Formula	Space group	System	experimental value	Functional	Volume [Å³ per atom]
triclinic Al1 Ga3 S2 Se1 Te1	P1, triclinic	P1 configuration, 50% heteroatomic pairs	-	HSE06+D3	25.1
MnTaOF5·4H2O	P21	-	-	r2SCAN+U+rVV10	9.9
half-Heusler NbIrGe	F-43m	-	NbIrGe (Pnma): volume = 15.52 Å³/atom (diffraction)	r2SCAN+SOC	18.0
VSiAs	P4/nmm	-	-	r2SCAN	14.2
monoclinic C₁₃H₁₀N₄O₅	C2, monoclinic	-	volume = 9.89 Å³/atom (120 K, diffraction)	r2SCAN+D3(BJ)	9.5
Ni2Pd4Cu3In3	P3m1	at 3 GPa	-	PBEsol	14.1
Bi4Te3S3	Cm	-	-	rev-vdW-DF2	30.5
h-BN	P63/mmc	-	volume = 9.04 Å³/atom (diffraction)	r2SCAN+rVV10	8.8
tetragonal Cu2 Ga1 Ir1	P4/mmm, tetragonal	-	-	SCAN	12.6
BaMn2O3	Immm	-	volume = 14.23 Å³/atom (diffraction)	r2SCAN	14.0
monoclinic Ge1 N3 P1	Cc, monoclinic	-	-	r2SCAN	12.0
orthorhombic As2 Sc5 Se1	Pnma, orthorhombic	-	-	r2SCAN	19.6
monoclinic C8 Cd1 Mg1 Te6 Zr16	Pm, monoclinic	-	-	r2SCAN	18.3
cubic In1 Ir1	Pm-3m, cubic	-	-	PBEsol	16.6
La2Zn2O5	Pnma	-	-	r2SCAN	13.9
orthorhombic Mo3 Na1 Se3	Pnma, orthorhombic	-	-	r2SCAN+rVV10	21.8
rhombohedral Ga1 In3 O8 Zn2	R-3m, rhombohedral	-	-	r2SCAN	12.1
V2Si4O11	P-1	-	-	r2SCAN+U	11.5
rhombohedral Ac1 O8 P2 Tl1	R-3, rhombohedral	-	-	r2SCAN	12.6
alpha-NbPd₃	-	+2.4% (001) biaxial strain	unstrained NbPd3 (I4/mmm): volume = 15.01 Å³/atom (diffraction)	PBEsol	15.3
orthorhombic Hf1 P1 Rh1	Pnma, orthorhombic	+1.5% (001) biaxial strain	-	HSE03	15.2
tetragonal Bi1 In1 Ni1 Pd1	P4mm, tetragonal	-	-	r2SCAN	19.2
rhombohedral As1 O1 Sc1 Zn1	R-3m, rhombohedral	-	-	HSE06	15.7
monoclinic Au4 Cu2 Ir15 Ni6	C2/m, monoclinic	-	-	r2SCAN	13.8
orthorhombic Cu1 Pd3 V4	C222, orthorhombic	-	-	r2SCAN	14.0
tetragonal B1 Mg3 N3	P4/mmm, tetragonal	-	B1 Mg3 N3 (P63/mmc): volume = 12.46 Å³/atom (diffraction)	r2SCAN	10.7
rhombohedral Al4 As4 In1 Sb1	R3m, rhombohedral	-	-	PET-OMAD-S+D3(BJ) (machine-learned potential)	24.4
orthorhombic O4 S2 Sc4 Se1	Amm2, orthorhombic	-	-	r2SCAN	14.5
rhombohedral Al8 As5 P1 Sb2	R3m, rhombohedral	-1% (11-20) biaxial strain	-	HSE06	23.7
orthorhombic Se4 Ta3 V3	Amm2, orthorhombic	-	-	vdW-DF3-opt1	17.7
monoclinic Eu1 H4 N1 O8 S2	P2₁/c, monoclinic	-	volume = 10.51 Å³/atom (296 K, diffraction)	r2SCAN+rVV10	10.3
trigonal Br2 Cd2 I2 Te3	P-3m1, trigonal	-	-	r2SCAN+D4	33.5